Computed values

SnV2Ti (P4_2/mmc) by r2SCAN meta-GGA → Drude plasma energy ħΩ_p 1.73 eV, Fermi velocity v_F (rms) 1.83 ×10⁵ m/s, electrical resistivity times electron MFP 33.3 ×10⁻¹⁶ Ω m², smallest principal plasma frequency 1.62 eV, maximum plasma energy ħω_p 1.92 eV, ρλ product along the best axis 29.2 ×10⁻¹⁶ Ω m²
Nb2Al (P42/mnm), neutral Nb vacancy, site 8j at 0.18 0.18 0.25, Nb-rich by r2SCAN meta-GGA → defect formation energy (no ionic relaxation) 3.08 eV, total moment difference (final − initial) 0.0 μB
CsSrZnCl5 (C2/c) by r2SCAN+rVV10 → unsigned quadrupole coupling constant (QCC) of Sr 56.2 MHz, highest NQR transition frequency for Sr 9.22 MHz, electric field gradient V_zz at Zn -1.15 ×10²¹ V/m², asymmetry parameter η of the Zn EFG tensor 0.70, unsigned quadrupole coupling constant (QCC) of Zn 3.39 MHz, highest NQR transition frequency for Zn 0.942 MHz
AlMgY3 (Cmcm) by r2SCAN meta-GGA → median-to-maximum ratio of the plasma frequencies along the three principal axes 0.83, α_sol (flat surface) 46 %, visible light transmission (VLT) at 200 nm film thickness 0.00 %, −ε_1/ε_2 at 555 nm 0.07, reflectance R at λ = 555 nm 54 %, reflectance contrast between polarisations at 555 nm 2 points
TiCu4Al3 (P4/mmm) by DFT (PBEsol) → softest optical mode frequency at q = 0 (negative if unstable) 94.84 cm⁻¹
Pb(HF2)2 (Fddd) by r2SCAN meta-GGA → splitting of the top two valence bands 0.93 eV
orthorhombic CuGeO3 (Pmma) by PBEsol+SOC (remark: not the ground state) → largest atomic spin magnetic moment 0.613 μB, magnitude of the largest atomic orbital magnetic moment 0.057 μB
amorphous Ga9Se82S9 (at.%) by r2SCAN+rVV10 (remark: a learned potential made the glass; this method failed its lab check; its conductivities tend to be low) → thermal conductivity (Allen-Feldman, 600 K) 0.137 W/(m·K)
SmCsS2 (R-3m) by r2SCAN and r2SCAN+rVV10 → max. polar LO freq. 287 cm⁻¹
SnMnCuS4 (Imma) by r2SCAN + SOC → MAE per unit volume 0.15 MJ/m³, magnetocrystalline anisotropy (MCA) 0.13 meV per magnetic atom, anisotropy field 1.1 T, dimensionless magnetic hardness (κ) 1.27, upper bound on (BH)_max 24 kJ/m³, spin magnetization 0.35 T
ordered MgSn0.5Si0.5N2 (I-42m), temp. 300 K by r2SCAN meta-GGA → phonon thermal conductivity 49 W/(m·K), lattice thermal conductivity without isotope scattering 55 W/(m·K), phonon thermal conductivity for a grain size of 100 nm 19 W/(m·K), phonon thermal diffusivity D_ph 22 mm²/s, volumetric heat capacity at constant volume 2.29 MJ/(m³ K), specific-heat-weighted anharmonic phonon linewidth in percent of frequency 0.35
LaNi5P3 (Cmcm) by r2SCAN meta-GGA → volume-normalized absorption cross section of a small nanosphere in water (400–700 nm) 19 μm²/μm³, volume-normalized absorption cross section of a small nanosphere in water (700–1350 nm) 6.1 μm²/μm³
Sn2AuPdNi8 (P-1) by AM05 (remark: doubtful: it includes the strain energy of another functional's geometry) → ΔE_f -0.06 eV/atom
(NH4)2V3O8 (P4bm) by r2SCAN+U+rVV10 → E_hull 35 meV/atom, ρ 2.46 g/cm3
ordered AlP0.25As0.5Sb0.25 (Pmm2) by DFT (PBEsol) → CBM effective mass 0.27 m_e
Ti9Se2(010)/Ru(10-10) by r2SCAN+rVV10 → work per unit area to separate the interface into two free surfaces 3.85 J m⁻², closest atomic contact across the interface 2.29 Å, contact potential difference Φ(film) − Φ(substrate) -0.865 eV
C10H8CdCl2I2N2 (P21/c) by r2SCAN+rVV10 shifted to the HSE06 gap → refractive index n (λ → ∞) 1.86, optical dielectric constant 3.46, RI at 589 nm 1.91, long-wavelength birefringence 0.267, refractive-index anisotropy at 589 nm 0.293, Abbe number 22
monoclinic GeO2 by HSE06 hybrid DFT → computed minimum direct band gap 4.07 eV, computed energy gap including spin-orbit interaction 4.07 eV; vs measured: GeO2 (rutile, P42/mnm): band gap 4.68 eV (10 K, optical absorption), band gap 4.68 eV
IrBaO3 (C2/c), bismuth atom occupying a barium lattice site (BiBa) (10-fold site), on 1 of 6 sublattice sites by DFT (PBEsol) → DOS near E_F (about ±0.4 eV) 0.547 states/eV per atom
Ca3Cu6Ga2 (Im-3m) by r2SCAN meta-GGA → average volume per atom 17.5 Å3/atom
ordered Sr0.5Ca0.5TiGeO5 (P2_1), temp. 300 K by r2SCAN meta-GGA → 50% thermal conductivity accumulation frequency 65 cm⁻¹, 90% thermal conductivity accumulation frequency 324 cm⁻¹
AgScSSe (R3m) by PET-MAD-S 1.6 (machine-learned potential) → softest optical mode frequency at q = 0 (negative if unstable) 57.40 cm⁻¹
ThSe(100) contact on ScAlO3(100) by r2SCAN+rVV10 with HSE06 band edges (remark: this method failed a lab check: a barrier's change between two metals on one substrate) → n-type Schottky barrier height 1.75 eV, p-type Schottky barrier height 4.79 eV
Mn5Co2 (C2/m), (20-3) surface by r2SCAN meta-GGA → work function φ 3.71 eV